Measured properties

## TiO (NaCl structure, Fm-3m, Z = 4, about 16% of lattice sites vacant)
Measured results
cell volume V: 72.1 Å³

## TiNiSn (half-Heusler, F-43m, 12 atoms per cell, synchrotron powder XRD)
Measured results
cell volume V: 208.7 Å³

## HgS (β, zinc blende, F-43m, Z = 4, 298 K)
Measured results
cell volume V: 200.6 Å³

## PuMoC2 (Pnma, Z = 4)
Measured results
cell volume V: 196.7 Å³

## BaZrO3 (cubic perovskite, Pm-3m, 5 atoms per cell, powder, undoped, XRD Rietveld refinement)
Measured results
cell volume V: 73.81 Å³

## HoBi (Fm-3m, Z = 4, diffraction)
Measured results
cell volume V: 241.6 Å³

## CuCr2Te4 (spinel, Fd-3m, Z = 8, X-ray diffraction)
Measured results
cell volume V: 1381 Å³

## Ba4CeMn3O12 (R-3m, hexagonal axes, 60 atoms per cell, diffraction)
Measured results
cell volume V: 832.8 Å³

## EuNi9In2 (YNi9In2 type, P4/mbm, 24 atoms per cell)
Measured results
cell volume V: 329.1 Å³

## K23Sn9Au12 (I-42m, Z = 2, 293 K, diffraction)
Measured results
cell volume V: 2960 Å³

## Sm3Sn13Rh4 (Pm-3n, 40 atoms per cell, diffraction)
Measured results
cell volume V: 900.3 Å³

## ThNCl (P4/nmm, Z = 2)
Measured results
cell volume V: 115.7 Å³

## Ba2MgWO6 (Fm-3m, 40 atoms per cell, diffraction)
Measured results
cell volume V: 533.8 Å³

## U (Im-3m, 2 atoms per cell, diffraction)
Measured results
cell volume V: 44.44 Å³

## FeRh (CsCl, Pm-3m, Z = 1, ferromagnetic phase, above about 350 K)
Measured results
cell volume V: 26.92 Å³

## C22H19NOSe (P1, 44 atoms per cell, 100 K, diffraction)
Measured results
cell volume V: 454.1 Å³

## KMgF3 (perovskite, Pm-3m, Z = 1, cubic or pseudocubic perovskite cell)
Measured results
cell volume V: 62.71 Å³

## CuPd (Pm-3m, 2 atoms per cell, polycrystal, X-ray diffraction)
Measured results
cell volume V: 26.41 Å³

## C3H7ON4 (C2/c, Z = 8, 294 K, diffraction)
Measured results
cell volume V: 1123 Å³

## CsNaSnF6 (Pbcn, 72 atoms per cell, diffraction)
Measured results
cell volume V: 1253 Å³

## Nb3Ir (Pm-3n, Z = 2, diffraction)
Measured results
cell volume V: 135.3 Å³

## K2Cr2O7 (C2/c, 44 atoms per cell, 293 K, diffraction)
Measured results
cell volume V: 717.4 Å³

## NaN3 (F5_1, trigonal, R-3m, hexagonal axes, Z = 3)
Measured results
cell volume V: 175.1 Å³

## LiIrF6 (R-3, hexagonal axes, Z = 3, diffraction)
Measured results
cell volume V: 302.3 Å³